tetragonal Sc₃Si₂ (P4/mbm, No. 127)
functional: DFT (r2SCAN)
atomic volume: 19.4 Å^3/atom

monoclinic Nb₂TaTi₅ (Cm, No. 8)
functional: DFT (r2SCAN)
atomic volume: 17.5 Å^3/atom

fcc H₂Sc
functional: DFT (r2SCAN)
atomic volume: 9.0 Å^3/atom
expt.: volume = 9.12 Å³/atom (diffraction)

monoclinic AgK₂Se₈U₃ (Cm, No. 8)
functional: r2SCAN+rVV10
atomic volume: 32.2 Å^3/atom

RhPdP (F-43m)
functional: DFT (r2SCAN)
atomic volume: 14.5 Å^3/atom

V3CoGaN (P213)
functional: DFT (r2SCAN)
atomic volume: 11.2 Å^3/atom

orthorhombic AsGa₂In₂PSb₂ (Amm2, No. 38)
functional: MS1
atomic volume: 28.1 Å^3/atom

rhombohedral Mn₂NiO₂₄P₆Ti₃ (R3, No. 146)
functional: r2SCAN+U
atomic volume: 12.3 Å^3/atom

tetragonal Hf₅Zn₃ (P4/mmm, No. 123), (001) biaxial strain, ε = -2%
functional: DFT (PBEsol)
atomic volume: 18.4 Å^3/atom

monoclinic HfS₂Se₃TeV₂ (Cm, No. 8)
functional: r2SCAN+D3(BJ)
atomic volume: 21.7 Å^3/atom

Mn2TiGa (P4/mmm)
functional: DFT (r2SCAN)
atomic volume: 13.6 Å^3/atom

monoclinic C₈H₈CuN₂O₆ (P2₁/c, No. 14)
functional: r2SCAN+rVV10
atomic volume: 9.8 Å^3/atom

monoclinic B₃Ca₄ErO₁₀ (Cm, No. 8)
functional: DFT (r2SCAN)
atomic volume: 12.2 Å^3/atom

monoclinic CuGaMnS₃ (Cm, No. 8)
functional: DFT (r2SCAN)
atomic volume: 19.5 Å^3/atom

Ag5Au2 (I4/mmm)
functional: DFT (PBEsol)
atomic volume: 16.7 Å^3/atom

tetragonal BiNbO₆Sr₂ (P4mm, No. 99)
functional: DFT (r2SCAN)
atomic volume: 16.3 Å^3/atom